Calculations on YTiSi (P4/nmm, no. 129) with DFT-PBE yield a largest atom-resolved magnetic moment of 0.26 μB, a saturation magnetic polarisation Js of 0.03 T, an unsigned degree of spin polarisation at EF of 20 % and an E(lowest non-FM order) − E(FM) of 4 meV per magnetic atom.

With DFT (r2SCAN), we obtain for Gd₂PdP₂ (P6₃/mmc, no. 194) (remark: the magnetic order is undecided) a largest atom-resolved magnetic moment of 7.03 μB, a saturation magnetic polarisation Js of 1.57 T, an unsigned degree of spin polarisation at EF of 54 % and an E(lowest non-FM order) − E(FM) of 2 meV per magnetic atom.

Calculations on PaB₆ (Pm3̄m, no. 221) with DFT (r2SCAN) yield a largest atom-resolved magnetic moment of 0.77 μB, a saturation magnetic polarisation Js of 0.00 T, an unsigned degree of spin polarisation at EF of 0.0 % and an E(lowest non-FM order) − E(FM) of -31 meV per magnetic atom.

Calculations on Rb2FeCrBr6 (Cc) with r2SCAN+U+rVV10 yield a largest atom-resolved magnetic moment of 3.57 μB, a saturation magnetic polarisation Js of 0.00 T and an E(lowest non-FM order) − E(FM) of -17 meV per magnetic atom.

With DFT (r2SCAN), we obtain for Bi₂CuMnO₆ (P1, no. 1) a largest atom-resolved magnetic moment of 2.43 μB and a saturation magnetic polarisation Js of 0.19 T.

Calculations on VO (R3m) with r2SCAN+U yield a largest atom-resolved magnetic moment of 2.19 μB, a saturation magnetic polarisation Js of 0.00 T and an E(lowest non-FM order) − E(FM) of -310 meV per magnetic atom.

Calculations on Sr₂MnO₄ (I4/mmm, no. 139) with DFT (r2SCAN) yield a largest atom-resolved magnetic moment of 2.43 μB, a saturation magnetic polarisation Js of 0.00 T and an E(lowest non-FM order) − E(FM) of -70 meV per magnetic atom. Experiment gives Sr2MnO4 (I4/mmm) an ordered moment of 2.42 μB (K2NiF4 type, for Mn, along c, neutron diffraction).

Calculations on MnCo₃P₂ (Pmn2₁, no. 31) with DFT (r2SCAN) yield a largest atom-resolved magnetic moment of 3.23 μB, a saturation magnetic polarisation Js of 0.00 T, an unsigned degree of spin polarisation at EF of 0.0 % and an E(lowest non-FM order) − E(FM) of -5 meV per magnetic atom.

With DFT (r2SCAN), we obtain for Gd₈Mg₄Ni₇ (Amm2, no. 38) a largest atom-resolved magnetic moment of 7.15 μB, a saturation magnetic polarisation Js of 0.00 T, an unsigned degree of spin polarisation at EF of 0.0 % and an E(lowest non-FM order) − E(FM) of -12 meV per magnetic atom.

With DFT (r2SCAN), we obtain for LuMn2B2 (I4/mmm) a largest atom-resolved magnetic moment of 2.67 μB, a saturation magnetic polarisation Js of 0.00 T, an unsigned degree of spin polarisation at EF of 0.0 % and an E(lowest non-FM order) − E(FM) of -185 meV per magnetic atom.

With DFT (r2SCAN), we obtain for YMn2O4 (P21/m) a largest atom-resolved magnetic moment of 3.59 μB, a saturation magnetic polarisation Js of 0.00 T, an unsigned degree of spin polarisation at EF of 0.0 % and an E(lowest non-FM order) − E(FM) of -68 meV per magnetic atom.

Calculations on CoTi₃S₆ (P3̄1c, no. 163) with DFT (r2SCAN) (remark: the magnetic order is undecided) yield a largest atom-resolved magnetic moment of 1.77 μB, a saturation magnetic polarisation Js of 0.00 T, an unsigned degree of spin polarisation at EF of 0.0 % and an E(lowest non-FM order) − E(FM) of -2 meV per magnetic atom. As measured, CoTi3S6 (phase not stated) has a saturation moment per atom of 0.05 μB (saturation moment, per intercalated metal atom).

Calculations on LiV₂F₇ (Immm, no. 71) with r2SCAN+rVV10 (remark: the magnetic order is undecided) yield a largest atom-resolved magnetic moment of 1.56 μB, a saturation magnetic polarisation Js of 0.46 T and an E(lowest non-FM order) − E(FM) of 1 meV per magnetic atom.

With DFT (r2SCAN), we obtain for EuRh2Si2 (I4/mmm) a largest atom-resolved magnetic moment of 6.70 μB, a saturation magnetic polarisation Js of 0.00 T, an unsigned degree of spin polarisation at EF of 0.0 % and an E(lowest non-FM order) − E(FM) of -3 meV per magnetic atom. When EuRh2Si2 (I4/mmm) is measured, the saturation moment per atom is 1.4 μB (tetragonal, single crystal, in a saturating field, SQUID magnetisation).

With DFT (r2SCAN), we obtain for Li₄ZnIrO₆ (C2, no. 5) a largest atom-resolved magnetic moment of 1.14 μB, a saturation magnetic polarisation Js of 0.00 T and an E(lowest non-FM order) − E(FM) of -42 meV per magnetic atom.

With DFT (r2SCAN), we obtain for Mn₅RhPd₂ (R3̄m, no. 166) a largest atom-resolved magnetic moment of 4.02 μB, a saturation magnetic polarisation Js of 1.34 T, an unsigned degree of spin polarisation at EF of 19 % and an E(lowest non-FM order) − E(FM) of -45 meV per magnetic atom.

Calculations on Ba₂Mn₂AuP₃ (P3m1, no. 156) with r2SCAN+rVV10 yield a largest atom-resolved magnetic moment of 3.92 μB, a saturation magnetic polarisation Js of 0.00 T, an unsigned degree of spin polarisation at EF of 0.0 % and an E(lowest non-FM order) − E(FM) of -309.3 meV per magnetic atom.

With DFT (r2SCAN), we obtain for Ba₂Rh₃Pt (R3̄m, no. 166) (remark: the magnetic order is undecided) a largest atom-resolved magnetic moment of 0.20 μB, a saturation magnetic polarisation Js of 0.05 T, an unsigned degree of spin polarisation at EF of 38 % and an E(lowest non-FM order) − E(FM) of 1 meV per magnetic atom.

Calculations on CuCrF₆ (R3̄, no. 148) with r2SCANh yield a largest atom-resolved magnetic moment of 2.28 μB and a saturation magnetic polarisation Js of 0.13 T.

With r2SCAN+U, we obtain for β2-Na₂UF₆ a largest atom-resolved magnetic moment of 1.68 μB and a saturation magnetic polarisation Js of 0.00 T.

With r2SCAN+U+rVV10, we obtain for LiMnRuBr₆ (P3̄1c, no. 163) a largest atom-resolved magnetic moment of 4.56 μB, a saturation magnetic polarisation Js of 0.00 T and an E(lowest non-FM order) − E(FM) of -2 meV per magnetic atom.

With r2SCAN+U, we obtain for TiTcO₄ (Cmmm, no. 65) a largest atom-resolved magnetic moment of 1.62 μB, a saturation magnetic polarisation Js of 0.00 T and an E(lowest non-FM order) − E(FM) of -89 meV per magnetic atom.

Calculations on Li₆Mn₄As₅ (C2, no. 5) with DFT (r2SCAN) yield a largest atom-resolved magnetic moment of 4.08 μB, a saturation magnetic polarisation Js of 0.39 T, an unsigned degree of spin polarisation at EF of 100 % and an E(lowest non-FM order) − E(FM) of -156.6 meV per magnetic atom.

Calculations on CrIr3 (P63/mmc) with DFT (r2SCAN) yield a largest atom-resolved magnetic moment of 1.93 μB, a saturation magnetic polarisation Js of 0.21 T, an unsigned degree of spin polarisation at EF of 45 % and an E(lowest non-FM order) − E(FM) of 34 meV per magnetic atom.

Calculations on Sr₃Tc₂O₅(OH)₄ (C2, no. 5) with r2SCAN+rVV10 yield a largest atom-resolved magnetic moment of 1.47 μB, a saturation magnetic polarisation Js of 0.00 T and an E(lowest non-FM order) − E(FM) of -401 meV per magnetic atom.

With DFT (r2SCAN), we obtain for LaMnFeS₄ (I222, no. 23) a largest atom-resolved magnetic moment of 3.79 μB, a saturation magnetic polarisation Js of 0.00 T and an E(lowest non-FM order) − E(FM) of -396.9 meV per magnetic atom.

With DFT (r2SCAN), we obtain for BaLaV₂O₆ (P4/mmm, no. 123) a largest atom-resolved magnetic moment of 1.10 μB, a saturation magnetic polarisation Js of 0.00 T and an unsigned degree of spin polarisation at EF of 0.0 %.

With r2SCAN+rVV10, we obtain for Y₂CoRuI (P6₃mc, no. 186) (remark: the magnetic order is undecided) a largest atom-resolved magnetic moment of 1.36 μB, a saturation magnetic polarisation Js of 0.19 T, an unsigned degree of spin polarisation at EF of 36 % and an E(lowest non-FM order) − E(FM) of 4 meV per magnetic atom.

Calculations on NiTcO3 (R3c) with r2SCAN+U yield a largest atom-resolved magnetic moment of 1.65 μB, a saturation magnetic polarisation Js of 0.00 T and an E(lowest non-FM order) − E(FM) of -116.2 meV per magnetic atom.

Calculations on Co₃MnO₄ (I4/mmm, no. 139) with r2SCAN+U yield a largest atom-resolved magnetic moment of 4.19 μB, a saturation magnetic polarisation Js of 0.00 T and an E(lowest non-FM order) − E(FM) of -64 meV per magnetic atom.

With DFT (r2SCAN), we obtain for cubic perovskite cesium europium trichloride a largest atom-resolved magnetic moment of 6.85 μB, a saturation magnetic polarisation Js of 0.46 T and an E(lowest non-FM order) − E(FM) of 1 meV per magnetic atom.

With DFT (r2SCAN), we obtain for KCuF4 (Immm) a largest atom-resolved magnetic moment of 1.14 μB, a saturation magnetic polarisation Js of 0.00 T and an E(lowest non-FM order) − E(FM) of -181.2 meV per magnetic atom.